Computed values

DFT (PBE) run on La5CoPb3 (space group P6_3/mcm, #193) finished: unit-cell parameter a = 9.661 Å, lattice constant c = 7.153 Å
DFT (PBEsol) run on Na2In2GeSe6 (space group Cc) finished: unit-cell parameter a = 12.606 Å, lattice parameter b = 8.233 Å, lattice constant c = 12.799 Å, β = 108.79 deg
r2SCAN+D3(BJ) run on ordered W0.75Mo0.25S1.25Se0.75 (space group P3m1, #156) finished: unit-cell parameter a = 3.216 Å, lattice constant c = 25.30 Å, mass per unit volume = 7.658 g cm⁻³, average nearest-neighbor distance = 2.437 Å
DFT (r2SCAN) run on Ru2B3 (space group P6_3/mmc, #194), at 10 GPa finished: unit-cell parameter a = 2.875 Å, lattice constant c = 12.69 Å, mass per unit volume = 8.572 g cm⁻³, average nearest-neighbor distance = 2.033 Å, minimum first-shell coordination distance d_min of Ru = 2.166 Å, longest Ru–neighbour distance in the first coordination sphere = 2.168 Å [experiment: Ru2B3 (P63/mmc) at ambient pressure: a = 2.905, c = 12.812 Å (diffraction); Ru2B3 (hexagonal, P63/mmc) at ambient pressure: density = 8.32 g/cm³ (theoretical density)]
DFT (r2SCAN) run on Nb5Mo3 (space group P4/mmm, #123) finished: unit-cell parameter a = 3.232 Å, lattice constant c = 13.02 Å, mass per unit volume = 9.189 g cm⁻³, average nearest-neighbor distance = 2.775 Å, minimum first-shell coordination distance d_min of Nb = 2.766 Å, longest Nb–neighbour distance in the first coordination sphere = 3.329 Å
DFT (r2SCAN) run on Au3Pd (space group Fmmm, #69) finished: unit-cell parameter a = 5.817 Å, lattice parameter b = 5.772 Å, lattice constant c = 8.012 Å, mass per unit volume = 17.22 g cm⁻³, average nearest-neighbor distance = 2.865 Å, average distance d_avg from Au to the 12 nearest atoms = 2.876 Å
hybrid DFT (HSE06) run on LaCuO2 (space group P6_3/mmc, #194), Lu substitutional on La, on 1 of 8 sublattice sites finished: unit-cell parameter a = 3.785 Å, lattice constant c = 11.40 Å, ⟨d_NN⟩ (dopant site, 6-fold coordination) = 2.298 Å, change in average atomic volume = -2.260 %
DFT (r2SCAN) run on AgCuGa2Se2Te2 (space group C2, #5), Zn substitutional on Ga (site 1 of 2), 25% Zn substitution finished: unit-cell parameter a = 8.212 Å, lattice parameter b = 11.89 Å, lattice constant c = 5.860 Å, ⟨d_NN⟩ (dopant site, 4-fold coordination) = 2.539 Å, change in average atomic volume = -0.798 %